Task: estimate the PBEsol result for Ti2CrGa5 (P4/mmm, No. 123).
Answer: magnetization M 0.00 μ_B/atom

Task: estimate the a learned potential, in random cells that it relaxed and DFT didn't result for V6NiGe (Pm-3, No. 200) (pair: Ge Ni).
Answer: MLIP ordering energy (MLIP-relaxed cells, no DFT relaxation) -9 meV atom⁻¹

Task: estimate the PBEsol result for RhPtZnCd (Pmmm, No. 47).
Answer: formation energy -0.28 eV atom⁻¹

Task: estimate the PBEsol result for the (112) surface of NdRhIn2 (Cmcm).
Answer: workfunction 3.99 eV

Task: estimate the r2SCAN result for InHf3F15 (R-3c, No. 167) (calculated at 600 K).
Answer: phonon thermal conductivity 1.8 W/m-K, κL (isotopically pure) 1.8 W/m-K, phonon thermal conductivity κph in grains of size 100 nm 1.7 W/m-K, lattice component of thermal diffusivity 0.55 mm²/s, constant-volume volumetric heat capacity ρc_v 3.21 MJ/(m³ K) and anharmonic phonon linewidth as a percentage of phonon frequency (weighted by heat capacity) 7.9

Q: What does r²SCAN with HSE06 band edges give for a Mo2C/Si(110) Schottky contact (remark: this method failed its lab check)?
A: The Schottky barrier Φn is 0.41 eV and the Schottky barrier Φp is 0.71 eV.

Q: What does r2SCAN give for Mg3(AsO4)2 (I-4)?
A: The elastic tensor component C11 is 225 GPa, the elastic tensor component C12 is 93.3 GPa, the elastic tensor component C13 is 81.2 GPa, the elastic tensor component C33 is 141 GPa, the elastic tensor component C44 is 67.1 GPa and the elastic tensor component C66 is 73.8 GPa.

Task: estimate the r2SCAN result for Sc8CTe3S3 (R-3m, No. 166).
Answer: Sc–C nearest-neighbor distance 2.29 angstrom, Sc–S nearest-neighbor distance 2.53 angstrom and Sc–Te nearest-neighbor distance 2.93 angstrom

Q: What does CHGNet 0.3.0 (machine-learned potential) give for ZnO (R3m, No. 160) (ε_biax = -1% in the (10-10) plane)?
A: The mean atomic volume is 12.3 Å3/atom.
Measurements on unstrained ZnO (P63mc) find a volume of 11.90 Å³/atom (293 K, diffraction).

Task: estimate the r2SCAN result for the (210) facet of iron pyrite (FeS2) (nonmagnetic calculation) (remark: may be polar).
Answer: E_surf 1.58 J/m2

Task: estimate the HSE06+SOC result for mobile holes (h⁺) in GaTiSbO6 (P4_2nm, No. 102).
Answer: (PF/τ)_max (300 K) 4.9 ×10¹⁰ W/(m K² s), (PF/τ)_max (600 K) 13 ×10¹⁰ W/(m K² s) and (PF/τ)_max (900 K) 21 ×10¹⁰ W/(m K² s)

Task: estimate the r2SCAN result for Ba6SrIn2 (C2/m).
Answer: formation energy relative to the convex hull 56 meV atom⁻¹, cohesive energy per atom 2.35 eV atom⁻¹ and ρ 4.15 g cm⁻³

Task: estimate the r2SCAN result for Ba4AuGa (P4/mmm).
Answer: a-axis length 4.094 angstrom and unit-cell edge length c 15.56 angstrom

Q: What does r2SCAN give for GaRhF6 (R-3, No. 148)?
A: The formation energy relative to the convex hull is 25 meV atom⁻¹, the cohesive energy per atom is 4.03 eV atom⁻¹ and the ρ is 5.13 g cm⁻³.

Q: What does r²SCAN+rVV10 give for SrHf4Se8 (R-3m, No. 166)?
A: The intraband plasma frequency is 2.99 eV, the vF,rms is 5.43 ×10⁵ m/s, the ρ·λ is 30.6 ×10⁻¹⁶ Ω m², the ħω_p,min is 1.00 eV, the largest principal value of ωp is 3.60 eV and the figure of merit ρλ along the optimal transport axis is 21.3 ×10⁻¹⁶ Ω m².

Q: What does PBEsol give for KNa2P (R3m, No. 160)?
A: The mean atomic volume is 29.7 Å3/atom.